Ti3SiC2 (P63/mmc); DFT-LDA; bulk elastic modulus 207 GPa [experiment: bulk modulus = 185.6 GPa (polycrystal, 298 K, resonant ultrasound spectroscopy)]
Eu₂CuS₂O₁₄Te₂ (P1̄); r2SCAN meta-GGA; bulk elastic modulus 55 GPa
Hf(SO₄)₂·4H₂O (Fddd); r2SCAN+rVV10; bulk elastic modulus 76 GPa
ScSi (Cmcm); r2SCAN meta-GGA; bulk elastic modulus 104 GPa
PdZn₄Sr (P6̄m2); DFT (PBEsol); bulk elastic modulus 77 GPa
Ta₂ZnO₆ (C2); DFT (PBEsol); bulk elastic modulus 108 GPa
PtRhRuTa (Pmmm); r2SCAN meta-GGA; bulk elastic modulus 298 GPa
RuZr₂ (I4/mmm); DFT (PBEsol); bulk elastic modulus 150 GPa
AgK₃Cl₄ (Cmmm); optB88-vdW; bulk elastic modulus 29 GPa
CuCo₆Ti₅ (Immm); DFT (PBEsol); bulk elastic modulus 200 GPa
As₂Te₂S (R3̄m); r2SCAN+rVV10; bulk elastic modulus 37 GPa
Ga₃AuV₁₂ (Pmmm); r2SCAN meta-GGA; bulk elastic modulus 139 GPa
rutile SnO2 (P42/mnm), on the r2SCAN structure; RPA; bulk elastic modulus 208 GPa [experiment: bulk modulus = 203 GPa (polycrystal, ultrasonic)]
La2Mg3Pt2Al (Cm); r2SCAN meta-GGA; bulk elastic modulus 69 GPa
C₁₃H₁₄Cl₂CoN₂ (P2₁/m); r2SCAN+rVV10; bulk elastic modulus 12 GPa
ZnIrB (P2₁/m); r2SCAN meta-GGA; bulk elastic modulus 214 GPa
Al2IrO6 (P42/mnm); r2SCAN meta-GGA; bulk elastic modulus 244 GPa
YBi2FeO6 (R3); r2SCAN+U; bulk elastic modulus 80 GPa
ScGaF6 (Fm-3m); r2SCAN meta-GGA; bulk elastic modulus 112 GPa
Zn₃Pt₂PdZr₃ (P6̄2m); r2SCAN meta-GGA; bulk elastic modulus 152 GPa
Lu₃BS₆ (Cmc2₁); r2SCAN+D3; bulk elastic modulus 78 GPa
RhMnO₄ (P2₁/c); r2SCAN+U; bulk elastic modulus 236 GPa
AgBa₂O₂F (R3̄m); DFT (PBEsol); bulk elastic modulus 51 GPa
NbNaO₂ (P6₃/mmc); r2SCAN meta-GGA; bulk elastic modulus 163 GPa
Al₄CuCaGe₂ (R3̄m); PET-OMat-S (machine-learned potential); bulk elastic modulus 65 GPa
MoVAs₂ (Pmc2₁); r2SCAN meta-GGA; bulk elastic modulus 131 GPa
double perovskite WCuSr₂O₆; r2SCAN meta-GGA; bulk elastic modulus 142 GPa
CdPd₂Mn (P2/m); r2SCAN meta-GGA; bulk elastic modulus 133 GPa
ScZrN (P-6m2); PET-OMAD-S (machine-learned potential); bulk elastic modulus 118 GPa
Sc2ZrZn (P4/mmm); r2SCAN meta-GGA; bulk elastic modulus 75 GPa
Ir₂Pt₈Te₃Se₁₇ (Pm); r2SCAN meta-GGA; bulk elastic modulus 45 GPa
Sn₂In₃AgS₈ (R3m); r2SCAN meta-GGA; bulk elastic modulus 56 GPa